Simulation summary

When IrGe4 (P3121) (at a temperature of 600 K) is calculated with r2SCAN meta-GGA (remark: metallic, and in good metals electrons carry most of the heat; the lattice part leaves out scattering by electrons, so may be too high), the lattice thermal conductivity (a) is 2.2 W/(m K), the lattice thermal conductivity (b) is 2.2 W/(m K) and the lattice thermal conductivity (c) is 2.5 W/(m K).
We ran r²SCAN+rVV10 on BaInAlTe4 (P4/nbm) (at a temperature of 600 K) and found that its lattice thermal conductivity is 0.87 W/(m K), its isotopically pure lattice thermal conductivity is 0.88 W/(m K), its lattice thermal conductivity in 100 nm grains is 0.69 W/(m K), its lattice thermal diffusivity is 0.79 mm²/s, its isochoric heat capacity is 1.11 MJ/(m³ K) and its heat capacity weighted anharmonic linewidth percent of frequency is 3.3.
We ran r²SCAN+U on BiMn3(BO3)4 (C2) (at 300 K) and found that its lattice thermal conductivity (a) is 4.7 W/(m K), its lattice thermal conductivity (b) is 5.2 W/(m K) and its lattice thermal conductivity (c) is 3.0 W/(m K).
Measurements on NbO2 (I41/a) find a thermal conductivity of 3 W/(m K) (film, 68 nm, in the basal plane, 295 K, time-domain thermoreflectance) and a thermal conductivity of 2.9 W/(m K) (film, 52 nm, along c, 295 K, time-domain thermoreflectance). We ran r2SCAN meta-GGA on niobium dioxide (P21/c) (at a temperature of 300 K) and found that its lattice thermal conductivity (a) is 8.9 W/(m K), its lattice thermal conductivity (b) is 7.9 W/(m K) and its lattice thermal conductivity (c) is 9.1 W/(m K).
When BaMgBiF (P4/nmm) (at a temperature of 300 K) is calculated with r²SCAN+rVV10, the lattice thermal conductivity is 3.7 W/(m K), the isotopically pure lattice thermal conductivity is 3.8 W/(m K), the lattice thermal conductivity in 100 nm grains is 2.6 W/(m K), the lattice thermal diffusivity is 2.5 mm²/s, the isochoric heat capacity is 1.49 MJ/(m³ K) and the heat capacity weighted anharmonic linewidth percent of frequency is 1.8.
When SnRuSbO6 (P42nm) (at a temperature of 600 K) is calculated with r2SCAN meta-GGA, the lattice thermal conductivity (a) is 13 W/(m K), the lattice thermal conductivity (b) is 13 W/(m K) and the lattice thermal conductivity (c) is 17 W/(m K).
We ran r²SCAN+U on Sr6CoRu2O12 (C2/m) (at a temperature of 600 K) and found that its lattice thermal conductivity (a) is 1.7 W/(m K), its lattice thermal conductivity (b) is 1.8 W/(m K) and its lattice thermal conductivity (c) is 1.7 W/(m K).
We ran r²SCAN+U on MnScIrO6 (P-31c) (at a temperature of 600 K) (remark: metallic, and in good metals electrons carry most of the heat; the lattice part leaves out scattering by electrons, so may be too high) and found that its lattice thermal conductivity (a) is 3.6 W/(m K), its lattice thermal conductivity (b) is 3.6 W/(m K) and its lattice thermal conductivity (c) is 3.1 W/(m K).
When YCuZnP2 (P3m1) (at 600 K) is calculated with r2SCAN meta-GGA, the lattice thermal conductivity (a) is 3.0 W/(m K), the lattice thermal conductivity (b) is 3.0 W/(m K) and the lattice thermal conductivity (c) is 1.4 W/(m K).
We ran r²SCAN+rVV10 on La2AgGaSe5 (Cmc21) (at 300 K) and found that its lattice thermal conductivity is 0.83 W/(m K), its isotopically pure lattice thermal conductivity is 0.84 W/(m K), its lattice thermal conductivity in 100 nm grains is 0.67 W/(m K), its lattice thermal diffusivity is 0.52 mm²/s, its isochoric heat capacity is 1.62 MJ/(m³ K) and its heat capacity weighted anharmonic linewidth percent of frequency is 4.4.
When KMnP (P4/nmm) (at a temperature of 300 K) is calculated with r2SCAN meta-GGA, the lattice thermal conductivity is 7.8 W/(m K), the isotopically pure lattice thermal conductivity is 7.8 W/(m K), the lattice thermal conductivity in 100 nm grains is 5.0 W/(m K), the lattice thermal diffusivity is 4.6 mm²/s, the isochoric heat capacity is 1.70 MJ/(m³ K) and the heat capacity weighted anharmonic linewidth percent of frequency is 1.4.
We ran r²SCAN+rVV10 on AgIn2SbTe2 (Cmc21) (at a temperature of 300 K) and found that its lattice thermal conductivity is 1.5 W/(m K), its isotopically pure lattice thermal conductivity is 1.5 W/(m K), its lattice thermal conductivity in 100 nm grains is 0.95 W/(m K), its lattice thermal diffusivity is 1.3 mm²/s, its isochoric heat capacity is 1.18 MJ/(m³ K) and its heat capacity weighted anharmonic linewidth percent of frequency is 3.7.
In experiments on HfO2 (P21/c), the thermal conductivity is 1.14 W/(m K) (monoclinic). We ran r2SCAN meta-GGA on baddeleyite-type hafnium oxide (at a temperature of 300 K) and found that its lattice thermal conductivity is 12 W/(m K), its isotopically pure lattice thermal conductivity is 12 W/(m K), its lattice thermal conductivity in 100 nm grains is 8.3 W/(m K), its lattice thermal diffusivity is 4.5 mm²/s, its isochoric heat capacity is 2.72 MJ/(m³ K) and its heat capacity weighted anharmonic linewidth percent of frequency is 1.4.
When MnPtSbO6 (C2/c) (at a temperature of 300 K) is calculated with r²SCAN+U, the lattice thermal conductivity (a) is 15 W/(m K), the lattice thermal conductivity (b) is 15 W/(m K) and the lattice thermal conductivity (c) is 7.1 W/(m K).
We ran r2SCAN meta-GGA on Na4TlIn3O8 (R-3m) (at 300 K) and found that its lattice thermal conductivity is 6.0 W/(m K), its isotopically pure lattice thermal conductivity is 6.0 W/(m K), its lattice thermal conductivity in 100 nm grains is 4.0 W/(m K), its lattice thermal diffusivity is 2.2 mm²/s, its isochoric heat capacity is 2.77 MJ/(m³ K) and its heat capacity weighted anharmonic linewidth percent of frequency is 2.8.
When perovskite HoVO3 (at a temperature of 300 K) is calculated with r²SCAN+U, the lattice thermal conductivity (a) is 7.2 W/(m K), the lattice thermal conductivity (b) is 6.3 W/(m K) and the lattice thermal conductivity (c) is 6.4 W/(m K).